DFT results

r²SCAN run on Y3SiN (space group Cmcm) finished: shear modulus = 58.9 GPa, Young's modulus = 147 GPa, Poisson ratio = 0.24, density = 4.91 g/cm³, hydrostatic bulk modulus = 95.0 GPa, universal anisotropy index = 0.28
r²SCAN run on NbSi2 on AlGaN2(000-1) finished: interface energy = 1.73 J/m²
HSE run on Cs₂LiMo₃F₁₂ (space group #166) finished: calculated band gap = 3.52 eV
r²SCAN run on FeGa₇(BAs₄O₁₆)(AsO₄)₅ (space group #5), neutral missing O atom finished: change of the net moment by a vacancy = 0.00 μB
r2SCAN shifted to the HSE06 gap run on Sm₂Cu(SO₄)₂(TeO₃)₂ (space group #2) finished: refractive index at long wavelengths = 1.77, electronic permittivity = 3.13, refractive index at 589 nm = 1.79, birefringence at long wavelengths = 0.082, birefringence at 589 nm = 0.091, Abbe number = 55
r²SCAN run on CuNiF₈ (space group #5) finished: formation energy = -1.37 eV/atom
r2SCAN+rVV10 run on AlB₂ (0001)/MnIr (112) finished: work of separation = 4.52 J/m², shortest distance across = 2.38 Å, contact potential = -0.26 eV
r²SCAN run on wolframite-type ScTaO4 (space group P2/c), -2% uniaxial strain along [010] finished: static dielectric constant = 22.3
r2SCAN+rVV10 run on GeSe₂(111) surface (space group #43), Se termination above Se and 2 Se and, on the other side, Se termination above Ge and Se finished: mean surface energy = 0.23 J/m², mean tensile surface stress averaged over directions = 0.2 N/m
r2SCAN with HSE06 band edges run on thortveitite (Sc₂Si₂O₇), native Sc interstitial, in the growth that favours it most (remark: further charges may be stable) finished: formation energy with Fermi level at valence band top (charge +3) = -8.21 eV, formation energy with Fermi level at valence band top (charge +2) = -4.70 eV, formation energy with Fermi level at valence band top (charge +1) = -0.06 eV
r2SCAN+rVV10 run on MgGaAlTeSe₃ (space group #1) finished: nearest neighbours (Al–Se) = 2.40 Å, nearest neighbours (Ga–Se) = 2.42 Å, nearest neighbours (Mg–Se) = 2.58 Å, nearest neighbours (Ga–Te) = 2.60 Å
r²SCAN run on ErPt₂ Laves phase finished: absorption of a small sphere in water (400 to 700 nm) = 9.7 μm²/μm³, absorption of a small sphere in water (700 to 1350 nm) = 5.7 μm²/μm³
r²SCAN run on Pd₂Ga₂Al (space group #164) finished: shear modulus = 52.1 GPa, Young's modulus = 138 GPa, Poisson ratio = 0.33, density = 7.86 g/cm³, hydrostatic bulk modulus = 132 GPa, universal anisotropy index = 0.42
HSE run on FeS (space group #187) (remark: not the ground state) finished: calculated band gap = 0.00 eV [experiment: FeS (hexagonal troilite, P-62c): band gap 0.04 eV]
r²SCAN run on Hf₂Pd (space group #139) finished: mean Bader basin volume (Hf) = 17.1 Å³, mean Bader basin volume (Pd) = 22.3 Å³
GGA-PBEsol run on Fr2Cs3HBr4 (space group Cm) finished: highest zone-centre vibration of the computed cell = 415.8 cm⁻¹
HSE run on TiPtGe (space group #187) finished: calculated band gap = 0.00 eV
r²SCAN run on Pd₃NiCu₂ (space group #123) finished: calculated band gap = 0.00 eV
r²SCAN run on Sc2Hf2BiSb (space group I4mm) finished: permittivity at 633 nm (ε1) = 1.3, permittivity at 633 nm (ε2) = 15
r2SCAN shifted to the HSE06 gap run on CoPS (space group Pca21) finished: refractive index at long wavelengths = 3.78, electronic permittivity = 14.3, refractive index at 589 nm = 4.41, birefringence at long wavelengths = 0.009, birefringence at 589 nm = 0.029, onset of direct absorption at 1 per μm = 2.55 eV
r2SCAN+rVV10 with HSE06 band edges run on AgCuZnSiTe4 (space group I-4), Sr on Ag's site, in the growth that favours it most finished: formation energy with Fermi level in mid gap = 2.40 eV
r²SCAN run on CaTi(PO₄)₂ (space group #15) finished: hole Frohlich coupling = 7.55, mean longitudinal polar phonon = 77 meV
r2SCAN+rVV10 with HSE06 band edges run on Rh(111) on Sr2TiO4(001) (K2NiF4 structure) finished: electron barrier = 1.10 eV
r²SCAN run on TiSb₂ (space group #140), P as a dilute alloying solute (remark: it replaces Sb; with a chemical potential of -0.12 eV for the replaced atom) finished: heat of solution from its element = 0.05 eV
optPBE-vdW run on Zr4CuC2N (space group R-3m), neutral C vacancy, 32-atom cell (remark: doubtful: the cells may differ in a second way, such as a distortion that only some of them made, so their differences needn't come from the stated change) finished: density of states within about 0.4 eV of the Fermi level = 0.529 states/eV per atom
HSE run on PdO₂ (space group #58) finished: calculated least direct gap = 1.89 eV
r²SCAN run on LaIr₄Sn₆ (space group #121) finished: resistivity times mean free path along worst axis = 113 ×10⁻¹⁶ Ω m²
r2SCAN shifted to the HSE06 gap run on Mg₂TaNi₃Bi₃ (space group #9) finished: calculated onset above band gap = 0.18 eV, onset of direct absorption at 10 per μm = 0.74 eV, direct absorption at 589 nm = 50 per μm, efficiency of an ideal solar cell 0.5 μm thick by direct absorption = 9.6 %
r2SCAN + spin-orbit coupling run on ordered Sr₀.₂₅Ca₀.₇₅HfO₃ (space group #6), p-type transport finished: Seebeck coefficient at 600 K (doping 1e+18 per cm³) = 788 μV/K, Seebeck coefficient at 600 K (doping 1e+19 per cm³) = 590 μV/K, Seebeck coefficient at 600 K (doping 1e+20 per cm³) = 394 μV/K, Seebeck coefficient at 600 K (doping 1e+21 per cm³) = 210 μV/K
r2SCAN+rVV10 with HSE06 band edges run on SrAl₂Se₄ (space group #66), Li-for-Sr substitution (remark: further charges may be stable) finished: emission width at 300 K (electron capture at charge 0) = 0.36 eV
r²SCAN run on RbNp(PO₄)₂ (space group #147) finished: energy above hull = 24 meV/atom, cohesive energy = 5.56 eV/atom, density = 4.30 g/cm³, formation energy with spin-orbit coupling = -2.674 eV/atom
r²SCAN run on SrIn₆Sn₂ (space group #123) finished: mean Bader basin volume (Sr) = 22.2 Å³, mean Bader basin volume (In) = 27.3 Å³, mean Bader basin volume (Sn) = 36.5 Å³